| formula | symmetry | case | functional | remark | calculated band gap Eg [eV] | experimental value |
|---|---|---|---|---|---|---|
| SrTi(PO4)2 | C2/c, #15 | - | HSE06 | - | 4.61 | SrTi(PO4)2 (phase not stated): optical gap = 3.6 eV (UV absorption edge, UV-Vis absorption) |
| ordered GaSe0.5S0.5 | R3m, #160 | - | r2SCAN0 | - | 2.89 | - |
| CuTi3S6 | R-3 | - | HSE06 | - | 0.00 | - |
| CaSO4 | R3m, #160 | - | r2SCAN | - | 5.53 | - |
| Y2SnTe4 | P1, #1 | chemically ordered, Cm | PBE0 | - | 1.74 | - |
| Rb4Ge(P2S6)2 | C2/c, #15 | - | HSE06 | - | 3.16 | Rb4Ge(P2S6)2 (monoclinic): band gap = 3.0 eV |
| MgZnSnAl2 | I4mm | - | HSE06 | - | 0.00 | - |
| CeNpPSe | R3m, #160 | - | r2SCAN | - | 0.00 | - |
| wurtzite AlN | - | - | HSE06 | - | 5.65 | band gap = 6.28 eV (hexagonal, 0 K) |
| Cs2PdS2 | Cmc21, #36 | (010) slab, 12.5 Å slab | HSE06 | - | 1.66 | - |
| Tl3Ce2NpS6 | C2/m, #12 | - | HSE06 | - | 2.36 | - |
| GdV0.25Fe0.75O3 | Pnma | random alloy | HSE06 | - | 2.29 | - |
| fluoborite (Mg3(BO3)F3) | - | - | GW (G0W0@r2SCAN) | - | 9.64 | - |
| Ba4P2ClBr | P2/m | - | GAM | - | 1.40 | - |
| Li2PbGeSe4 | I-42m | - | HSE06 | - | 2.37 | - |
| NpSe4Cl6 | P-1 | - | HSE06 | - | 1.88 | - |
| ordered Cs1.5K0.5CuAs | Pm, #6 | - | r2SCAN+rVV10 | - | 1.02 | - |
| CsAuTe2Se | C2/c, #15 | - | HSE06 | - | 1.27 | - |
| RuB3 | P3m1, #156 | - | r2SCAN | - | 0.00 | - |
| SrSnO2 | Pmmn, #59 | - | HSE06 | - | 1.79 | - |
| MnZrTe3 | P21/m, #11 | - | r2SCAN+rVV10 | - | 0.21 | - |
| shcherbinaite (V2O5) | - | r2SCAN+rVV10 optimized structure | DD-RSH-CAM | - | 4.48 | band gap = 2.35 eV |
| Ca3Ga3Si2NbO14 | P321, #150 | - | r2SCANh | - | 5.10 | - |
| Zr4Ga3Si5 | Cm | - | HSE06 | - | 0.00 | - |
| LiPr2RhO6 | P21/c, #14 | - | HSE06 | 4f levels left out | 1.20 | - |
| RbMnRuCl6 | P312, #149 | - | HSE06 | - | 1.94 | - |
| SrPdH2 | R-3m, #166 | - | BEEF-vdW | - | 0.94 | - |
| wurtzite BeO | P63mc | on the r2SCAN structure | LC-ωPBE | - | 15.32 | band gap = 10.6 eV (wurtzite) |
| EuTl2Sn | Cmcm, #63 | - | HSE06 | - | 0.00 | - |
| ordered MgS0.25Se0.75 | I-42m, #121 | - | r2SCAN50 | - | 6.20 | - |
| MgUI6 | P-31m, #162 | - | r2SCAN+rVV10 | - | 0.93 | - |
| Rb4AsBr | C2/c, #15 | - | HSE06 | - | 0.28 | - |